DFT results

HISS run on rhombohedral ordered PbS0.5Te0.5 in R3m, #160, (11-20) slab, d_slab = 8.5 Å finished: computed minimum vertical band gap = 2.094 eV
HSE06+D3(BJ) run on trigonal As in P-3m1, #164, freestanding sheet, thickness of 2 layers finished: computed minimum vertical band gap = 2.286 eV [experiment: bulk As (orthorhombic, Cmce): band gap 0.3 eV (approximate, electrical gap, conductivity vs temperature)]
r²SCAN run on rutile SnO2 in P42/mnm, -3% uniaxial strain along [001] finished: computed minimum vertical band gap = 1.943 eV [experiment: unstrained SnO2 (rutile, P42/mnm): band gap 3.7 eV]
HSE06 run on cubic BaSrSc4O8 in F-43m, #216 finished: computed minimum vertical band gap = 5.558 eV
rSCAN run on monoclinic Mg2ZnHgSe4 in Cm, #8, -1% strain applied along the [100] axis finished: computed minimum vertical band gap = 1.513 eV
GW (G0W0 from r²SCAN) run on monoclinic Ag4HgGe2Te7 in Cc, #9 finished: computed minimum vertical band gap = 0.561 eV
GLLB-SC run on monoclinic Sc2Ge2O7 in C2/m, #12, at 9 GPa finished: computed minimum vertical band gap = 7.798 eV
LC-ωPBE run on CaZrN2 in R-3m, at 3 GPa finished: computed minimum vertical band gap = 7.237 eV
r²SCAN+D4 run on rhombohedral ordered Cd0.2Zn0.8S in R3m, #160 finished: computed minimum vertical band gap = 2.118 eV [experiment: Cd0.2Zn0.8S (alloy, F-43m): band gap 3.25 eV (film, 190 nm, optical absorption)]
HSE06 run on tetragonal AuCuHgSiS4 in I-4, #82 finished: computed minimum vertical band gap = 1.198 eV, hole effective mass mh* harmonically averaged over directions = 0.415 mₑ
HSE06 run on Pb5MgSe3Te3 in P3m1, -4.5% biaxial strain in the (11-20) plane finished: computed minimum vertical band gap = 0.736 eV, energy relative to the unstrained structure = 34.35 meV atom⁻¹, average in-plane normal stress (+ tensile, − compressive) = -4.424 GPa
DD-RSH-CAM run on monoclinic CsTaBr6 in C2/m, #12, cell parameters taken from CsTaCl6 finished: computed minimum vertical band gap = 3.833 eV
HSE06 run on rhombohedral Ga4AlBN6 in R3, #146, +1% strain applied along the [0001] axis finished: computed minimum vertical band gap = 3.970 eV
GGA-PBEsol run on tetragonal ordered Sc0.75Al0.25N in I4/mmm, #139, ε_biax = +0.5% in the (001) plane finished: computed minimum vertical band gap = 0.275 eV
LDA run on monoclinic In2Si2O7 in C2/m, #12, +1.6% strain applied along the [001] axis finished: computed minimum vertical band gap = 2.783 eV
QSGW run on tetragonal ordered Ge0.5Si0.5O2 in I41md, #109, ε_biax = +3% in the (001) plane finished: computed minimum vertical band gap = 6.813 eV